{"compound": "triplite-type Co2(PO4)F", "method": "r²SCAN+U", "elastic constant (C44) [GPa]": 57.1, "elastic constant (C55) [GPa]": 52.3, "elastic constant (C66) [GPa]": 43.1, "elastic constant (C15) [GPa]": -4.6, "elastic constant (C25) [GPa]": -9.7, "elastic constant (C35) [GPa]": 9.1}
{"compound": "Ba2WF8", "space_group": "C2/m, monoclinic", "method": "HSE06", "calculated least direct gap [eV]": 2.16}
{"compound": "CuMg2WO6", "space_group": "P1, triclinic", "method": "r²SCAN+U", "sizes of spin moments (with spin-orbit coupling, Cu) [μB]": 0.68}
{"compound": "AgInTeSe", "space_group": "R3m, rhombohedral", "method": "r²SCAN+rVV10", "shear modulus [GPa]": 8.3, "Young's modulus [GPa]": 23.6, "Poisson ratio": 0.42, "density [g/cm³]": 5.79, "hydrostatic bulk modulus [GPa]": 47.4, "universal anisotropy index": 2.4}
{"compound": "Cr2Rh9Pt", "space_group": "P-1, triclinic", "method": "r2SCAN", "mean Bader charge (Cr) [e]": 0.99, "mean Bader charge (Rh) [e]": -0.16, "mean Bader charge (Pt) [e]": -0.51}
{"compound": "GaAlTeS", "space_group": "P3m1, trigonal", "method": "r²SCAN+rVV10", "electron mass (in the ab plane) [m_e]": 0.47, "electron mass (along c) [m_e]": 0.79}
{"compound": "Sr2Rh12Si7", "space_group": "P-6", "method": "r2SCAN", "interband ε2 (0.5 eV)": 77, "interband ε2 (0.75 eV)": 49, "interband ε2 (1 eV)": 41, "interband ε2 (1.25 eV)": 37, "interband ε2 (1.5 eV)": 28, "interband ε2 (2 eV)": 21}
{"compound": "KSb", "space_group": "P21/c", "system": "N on Sb's site, site 4e at 0.32 0.6 0.29", "method": "r²SCAN+rVV10 with HSE06 band edges", "transition level above valence band (+1/0) [eV]": 0.20, "transition level below conduction band (+1/0) [eV]": 1.03, "transition level above valence band (0/-1) [eV]": 1.16, "transition level below conduction band (0/-1) [eV]": 0.07}
{"compound": "Yb4As2O", "space_group": "I4/mmm, tetragonal", "method": "r2SCAN", "volume [Å³/atom]": 21.9}
{"compound": "InAsTe", "space_group": "Pnma, orthorhombic", "method": "vdW-DF3-opt2", "density [g/cm³]": 5.86, "energy above competing phases [meV/atom]": 59, "experimental value": "InAsTe (cubic): density 6.1 g/cm³ (calculated from lattice parameter, X-ray diffraction)"}
{"compound": "Bi3Zn2Ta3O14", "space_group": "R-3m, rhombohedral", "method": "r²SCAN+U, scaled to measurement", "energy of Mn²⁺'s emission from r2SCAN+U [eV]": 1.68}
{"compound": "TiNb5Ir2", "space_group": "P-4m2, tetragonal", "method": "r2SCAN", "resistivity rise at 300 K [% per K]": 0.37, "resistivity at 77 K [μΩ cm]": 3.0, "resistivity of 8nm wire along best of three axes at 300 K [μΩ cm]": 31, "current weighted mean free path at 300 K [nm]": 6.5, "Drude lifetime at 300 K [fs]": 12, "electronic thermal conductivity by Wiedemann Franz at 300 K [W/(m K)]": 32}
{"compound": "GdBi2O4I", "space_group": "P4/mmm, tetragonal", "system": "at a temperature of 600 K", "method": "r2SCAN", "lattice thermal conductivity within one 100 nm grain (a) [W/(m K)]": 3.1, "lattice thermal conductivity within one 100 nm grain (b) [W/(m K)]": 3.1, "lattice thermal conductivity within one 100 nm grain (c) [W/(m K)]": 0.55}
{"compound": "AlB2-type HfB2", "space_group": "P6/mmm", "method": "r2SCAN", "volume [Å³/atom]": 9.9, "experimental value": "volume 9.90 Å³/atom (diffraction)"}
{"compound": "Dy2NiMnO6", "space_group": "P21/c", "method": "r²SCAN+U", "highest phonon frequency [cm-1]": 675, "highest longitudinal phonon frequency at gamma [cm-1]": 669, "mean phonon frequency [cm-1]": 351, "Debye temperature of the mean phonon frequency [K]": 674, "widest phonon gap [cm-1]": 7, "zero point energy [meV/atom]": 65.4}
{"compound": "B3 BeS", "method": "r2SCAN", "band gap's slope at 300 K [meV/K]": -0.28, "band gap's zero point shift [meV]": -185, "band gap's shift at 300 K [meV]": -228, "band gap's change from 0 to 300 K [meV]": -43, "mean electronic permittivity": 4.90}